Computed values

compound  symmetry  system  measured  functional  remark  result
sodium lanthanum tantalum oxide NaLaTa<sub>2</sub>O<sub>7</sub>  No. 119  -  -  r2SCAN meta-GGA  without LO-TO splitting  highest zone-center phonon frequency 931 cm-1
PdPb2  Fm-3m  -  -  DFT (PBEsol)  -  formation energy -0.2 eV/atom
silver subfluoride (Ag<sub>2</sub>F)  -  +1% strain applied along the [1-100] axis  unstrained Ag2F (P-3m1): density 8.57 g/cm³; unstrained Ag2F (anti-CdI2 type, P-3m1): a = 2.989 Å  DFT (PBEsol)  -  lattice constant a 2.963 Å; lattice constant c 5.730 Å; density 9.011 g/cm³; mean distance to the nearest neighbour 2.454 Å; shortest distance from F to its first shell of neighbours 2.454 Å; longest distance from F to its first shell of neighbours 2.457 Å
tetragonal rutile SnO<sub>2</sub>  -  +3% equibiaxial strain in (001), other strain components zero  -  mBJ  -  hole mass (harmonic mean over directions) 1.909 m_e
Ti2O3S  C2  -  -  r2SCAN meta-GGA  -  net magnetic moment 0.0 μB/atom
Li<sub>2</sub>SrSiO<sub>4</sub>  No. 152  -  -  r2SCAN meta-GGA  -  electronic permittivity by r2SCAN 2.83
black orthorhombic CsPbI<sub>3</sub>  -  -  formation enthalpy -538.9 kJ/mol (solution calorimetry in DMSO)  r2SCAN meta-GGA  -  formation energy -1.2 eV/atom
W<sub>6</sub>HgSiSe<sub>6</sub>  No. 174  -  -  DFT-LDA  doubtful: it includes the strain energy of another functional's geometry  formation energy 0.0 eV/atom
intermetallic Zr<sub>2</sub>Cu<sub>4</sub>Ga  No. 166  -  -  r2SCAN meta-GGA  -  density 7.85 g/cm³; cohesive energy 4.48 eV/atom; states at Fermi level 0.71 per eV per atom
MnOF  No. 33  -  -  r2SCAN+U  -  density 4.70 g/cm³; energy above competing phases 63 meV/atom; states at Fermi level 0.01 per eV per atom
LaCd<sub>2</sub>SbO<sub>6</sub>  No. 86  -  -  r2SCAN meta-GGA  -  hole mass in the heaviest direction 4.54 mₑ; holes' distance to the next band at their edge 0.29 eV; electrons' least distance to the next band, among the states near their edge 2.47 eV; holes' least distance to the next band, among the states near their edge 0.05 eV; distance from the electrons' edge to the other spin's 0.00 eV; distance from the holes' edge to the other spin's 0.00 eV
rhombohedral CrBr<sub>3</sub>  -  nanosheet, 2 monolayers  -  DFT-LDA  -  cleavage energy 0.2 J/m2
thorium iron rhenium boride Th<sub>2</sub>FeReB<sub>8</sub>  No. 38  -  -  r2SCAN meta-GGA  -  net magnetic moment 0.2 μB/atom
K<sub>2</sub>CuSbCl<sub>6</sub>  No. 225  -  -  r2SCAN+rVV10  -  hole mass in the heaviest direction 0.42 mₑ; holes' distance to the next band at their edge 0.71 eV; electrons' least distance to the next band, among the states near their edge 1.99 eV; holes' least distance to the next band, among the states near their edge 0.60 eV; greatest mass of either carrier in any direction 0.42 mₑ; greater of the two carriers' density-of-states masses 1.10 mₑ
sodium aluminum fluoride Na<sub>3</sub>AlF<sub>6</sub>  No. 163  non-spin-polarized  Na3AlF6 (cryolite, P21/c): density 2.98 g/cm³  r2SCAN+rVV10  -  density 2.77 g/cm³; cohesive energy 4.66 eV/atom
CsCl-type ZrRu  -  (001) in-plane biaxial strain of +3%  -  WC  -  density of states within about 0.2 eV of the Fermi level 0.340 states/eV per atom; energy relative to the unstrained cell 35.35 meV/atom; mean in-plane stress, positive in tension 10.61 GPa
La<sub>16</sub>Cu<sub>15</sub>HgO<sub>15</sub>S<sub>16</sub>F  No. 82  -  -  HSE06 hybrid DFT  -  formation energy -2.2 eV/atom
2H delafossite CuAlO<sub>2</sub>  -  -  CuAlO2 (rhombohedral delafossite, R-3m): highest zone-centre phonon 767.2 cm⁻¹ (Raman spectroscopy)  DFT (PBEsol)  without LO-TO splitting  highest zone-center phonon frequency 839 cm-1
intermetallic MoGa<sub>2</sub>  No. 139  -  -  r2SCAN meta-GGA  -  formation energy 0.1 eV/atom
schafarzikite-type MgSb<sub>2</sub>O<sub>4</sub>  -  -  -  HSE06 hybrid DFT  -  computed least direct gap 3.42 eV
ordered Zr<sub>0.5</sub>Ti<sub>0.5</sub>NbN<sub>2</sub>  No. 160  (0001) in-plane biaxial strain of +2%  -  optB86b-vdW  -  density of states within about 0.2 eV of the Fermi level 0.416 states/eV per atom
La3Te2I2  R-3m  -  -  PBEsol with the coupling to phonons  -  Sommerfeld coefficient γ 18.88 mJ/(mol K²)
iron zirconium bromide Fe<sub>2</sub>ZrBr<sub>10</sub>  No. 12  -  -  r2SCAN+rVV10  -  computed band gap 0.6 eV
rock-salt TiC  -  (110) in-plane biaxial strain of +1.6%  -  DFT (PBE)  -  density of states within about 0.2 eV of the Fermi level 0.150 states/eV per atom; Drude plasma energy (mean over directions) 3.603 eV; resistivity times mean free path, ρλ (mean over directions) 23.71 10⁻¹⁶ Ω m²
TaI<sub>2</sub>Br<sub>3</sub>  No. 59  -  -  rev-vdW-DF2  -  net magnetic moment 0.0 μB/atom
RhI2Cl  C2/c  -  -  r2SCAN+rVV10  -  net magnetic moment 0.0 μB/atom
rubidium silver telluride RbAg<sub>3</sub>Te<sub>2</sub>  No. 12  -  volume 28.47 Å³/atom (diffraction)  r2SCAN+rVV10  -  volume 28 Å³/atom
rock-salt MgS  -  +1% strain applied along the [001] axis  MgS (Fm-3m): bulk modulus 78.9 GPa (powder, high-pressure equation of state)  DFT (PBEsol)  -  bulk modulus 76 GPa
LiMgFeV<sub>2</sub>O<sub>8</sub>  No. 8  -  -  r2SCAN+U  -  largest atomic moment 3.99 μB; magnetisation 0.00 T; lead of parallel spins over the best other order -3 meV per magnetic atom
Mn<sub>3</sub>GeC  No. 221  -  -  r2SCAN meta-GGA  -  largest atomic moment 3.00 μB; magnetisation 0.00 T; size of the spin polarisation at Fermi level 0.0 %; lead of parallel spins over the best other order -57 meV per magnetic atom
Na<sub>7</sub>S<sub>2</sub>Cl<sub>3</sub>  No. 156  -  -  r2SCAN+rVV10  -  volume 25 Å³/atom
ordered Mg<sub>0.5</sub>Zn<sub>0.5</sub>O  No. 156  Y<sub>Mg</sub> defect, biaxial ε<sub>∥</sub> = -1.5% on (0001), doping level 1/9  -  SevenNet-l3i5 (machine-learned potential)  -  substitution energy -0.3 eV